Simulation summary

Formula & Symmetry & System & Theory & Remark & Result & lab value \\
\hline
KO$_2$ & P2$_1$/c & - & DFT-r2SCAN & - & nearest-neighbour spacing d(O–O) 1.33 Å; shortest K–O bond length 2.69 Å & - \\
Mo2Ir2N & P63/mmc & - & DFT-r2SCAN & - & ρ$_{calc}$ 15.31 g cm⁻³; energy relative to competing phases 42 meV atom⁻¹; cohesive energy (E$_{coh}$) 6.46 eV/atom; electronic density of states at the Fermi level N(E$_F$) 0.44 per eV per atom & - \\
La2AsBi & Fd-3m & - & PET-OMAD-S (machine-learned potential) & - & ΔH$_f$ -1.12 eV/atom & - \\
Al$_3$InPt$_2$Sc$_2$ & Cm & - & DFT-r2SCAN & - & width of the hyperbolic region 0.00 eV; ⟨ε$_2$^inter⟩ (800–2500 nm) 30 & - \\
As$_2$S$_5$ & C2/c & substitutional iodine on the sulfur site (IS) (site 2 of 3), 1 out of 20 & r2SCAN+D3(BJ)-ATM & - & total spin moment per cell 1 μ_B; largest local magnetic moment (spin contribution) 0.169 μ_B & - \\
wurtzite ZnO & P6$_3$mc & -2.4% isotropic strain within the (10$\bar{1}$0) plane & DD-r2SCANH & - & calculated smallest direct gap 3.355 eV & unstrained ZnO (hexagonal, P63mc): band gap 3.3 eV \\
SrNaB$_5$O$_9$ & P2$_1$/c & - & DFT-r2SCAN & - & ΔH$_f$ -2.73 eV/atom & - \\
Mg$_2$SrSb$_2$ & P$\bar{3}$m1 & - & HSE06 + spin-orbit coupling & - & carrier concentration n = p in the undoped material at 600 K 2.5e+14 per cm³; carrier concentration n = p in the undoped material at 900 K 3e+16 per cm³ & - \\
Pd3PtSb2 & Cmc21 & - & DFT-HSE06 & - & calculated energy band gap 0.00 eV & - \\
Ta$_2$MgO$_6$ & P4$_2$/mnm & - & DFT-r2SCAN & - & static k value 31.4 & static permittivity 30.5 (powder, microwave dielectric measurement) \\
CaB$_4$S$_7$ & Pmn2$_1$ & substitutional beryllium on the boron site (BeB), Wyckoff position 4b at (0.25, 0.17, 0.39), most favourable chemical potential limit for the defect & r2SCAN with HSE06 band edges & further charges may be stable & formation energy (E$_F$ = E$_g$/2) -0.03 eV & - \\
Pt$_2$Te & P6$_3$/mmc & - & DFT-PBEsol & - & calculated energy band gap 0.00 eV & - \\